trigonal As1 Ga2 In1 N2 (P3m1), (10-10) in-plane biaxial strain of +1.2% by hybrid DFT (HSE06) -> theoretical band gap 0.00 eV
trigonal As1 Ga6 P5 (P31m), (10-10) slab, 17.4 Å thick film by HISS -> theoretical band gap 2.26 eV
Al2Te5 (C2/c) by r²SCAN+rVV10 -> theoretical band gap 1.20 eV
tetragonal Fe1 Mn1 O6 Sb1 (P4₂nm) by hybrid DFT (HSE06) -> theoretical band gap 2.97 eV
Ag2HgGeSeS3 (Pmn21) by r²SCAN+rVV10 -> theoretical band gap 0.44 eV
rhombohedral Mn3 Ni1 O8 (R-3m) by hybrid DFT (HSE06) -> theoretical band gap 2.79 eV
tetragonal C1 O6 Si2 (I4₁/amd) by DFT (r2SCAN) -> theoretical band gap 6.54 eV
orthorhombic Cd3 S1 Te3 Zn1 (Pmm2), under uniaxial strain of +2% in the [001] direction by hybrid DFT (HSE06) -> theoretical band gap 1.17 eV
Cd3PCl3 (P-3m1) by hybrid DFT (HSE06) -> theoretical band gap 2.92 eV; vs lab value: Cd3PCl3 (phase not stated): optical gap 2.7 eV (UV-visible absorption)
cubic rubidium hexafluoronickelate(IV) (Rb₂NiF₆) (Fm-3m) by r²SCAN+U -> theoretical band gap 3.01 eV
Sn4TeS7 (P3m1), -1.5% biaxial strain in the (0001) plane by HISS -> theoretical band gap 1.60 eV
monoclinic C1 La1 S1 (C2/m) by DFT (PBEsol) -> theoretical band gap 1.34 eV
layered perovskite rubidium tetrafluoromanganate(II) by HSE12 (remark: not the ground state) -> theoretical band gap 4.65 eV
SrPAs (Cmcm) by MS-B86bl -> theoretical band gap 0.00 eV
Ba2ScTaO6 (I4/mmm), on the lattice of Ba2YTaO6 by evGW0@r²SCAN -> theoretical band gap 5.01 eV; vs lab value: unstrained Ba2ScTaO6 (Fm-3m): band gap 4.66 eV (powder, diffuse reflectance)
monoclinic Bi1 La1 S3 (P2₁/m) by hybrid DFT (HSE06) -> theoretical band gap 1.95 eV